Simulation summary

scheelite-type WBaO$_4$ in I4$_1$/a, ion: H, by: interstitial by the learned potential PET-MAD (on structures that it relaxed and DFT didn't) -> H interstitial migration barrier (MLIP) 0.22 eV
In2GaAlP4 in I-4 by DFT-r2SCAN -> ε$_s$ 11.6
B2 HgLi by DFT-PBEsol -> mean atomic volume 17.3 Å³/atom [measured: volume = 17.76 Å³/atom (diffraction)]
VTaTiC$_2$ in R3m by PET-OMAD-S (machine-learned potential) -> mean atomic volume 11.4 Å³/atom
GaCo$_4$Mn$_2$Si in P4/mmm by DFT-r2SCAN -> highest magnetic moment on any atom 3.15 Bohr magnetons, magnetisation μ$_{0M}$ 1.19 T, absolute DOS spin polarization at E$_F$ 74 %, energy by which FM order is favored over the best competing order 143 meV per magnetic atom
hexagonal close-packed Zr, +1% biaxial strain in the (0001) plane by DFT-PBEsol -> cell length a 3.213 Å, lattice constant c 5.081 Å, ρ$_{calc}$ 6.668 g/cm³, nearest-neighbor distance averaged over all atoms 3.146 Å, shortest Zr nearest-neighbour distance 3.146 Å, largest Zr–ligand distance in the first coordination shell 3.213 Å [measured: unstrained Zr (P63/mmc): density = 6.506 g/cm³ (at STP); unstrained Zr (hcp, P63/mmc): a = 3.23, c = 5.133 Å (298 K)]
AlHgCuCl$_6$ in C2 by DFT-HSE06 -> theoretical energy gap 2.87 eV
ordered TiCl$_{1.5}$I$_{1.5}$ in Pm, +1.5% uniaxial strain along [010] by PBE+D3(BJ) -> largest on-site spin moment 0.036 Bohr magnetons, strain energy E$_s$ 0.672 meV per atom, uniaxial stress (tension positive) 0.761 GPa
Ti$_2$HgN$_2$Cl$_4$ in P2$_1$/c by r2SCAN+rVV10 -> decomposition energy (negative if stable) 37 meV per atom
rock-salt ThC in Fm-3m by DFT-PBEsol -> ρ$_{calc}$ 10.92 g/cm³, D(E$_F$) 0.55 per eV per atom [measured: density = 10.67 g/cm³ (NaCl type, X-ray density)]
CrMnTe$_2$I in Pnma by r2SCAN+rVV10 -> ΔE$_f$ -0.50 eV per atom
NiSe$_2$ in Pnnm by r2SCAN+rVV10 (remark: the magnetic order is undecided) -> highest magnetic moment on any atom 0.49 Bohr magnetons, magnetisation μ$_{0M}$ 0.09 T, absolute DOS spin polarization at E$_F$ 16 %, energy by which FM order is favored over the best competing order 1.7 meV per magnetic atom
Au$_2$Y in Imma, no spin by DFT-PBE -> ρ$_{calc}$ 12.14 g/cm³, cohesive energy of the solid 4.21 eV per atom, D(E$_F$) 0.57 per eV per atom
Sb$_2$OCl$_8$ in P$\bar{1}$ by r2SCAN+D3 -> mean atomic volume 27.3 Å³/atom
PbMg$_3$S$_4$ in Pm$\bar{3}$m by DFT-PBEsol -> ΔE$_f$ -1.11 eV per atom
AlAg in P3m1 by DFT-PBEsol -> ρ$_{calc}$ 6.860 g/cm³, nearest-neighbor distance averaged over all atoms 2.719 Å, cell length a 2.922 Å, lattice constant c 8.827 Å, average distance from the Al site to its 12 nearest neighbors 2.836 Å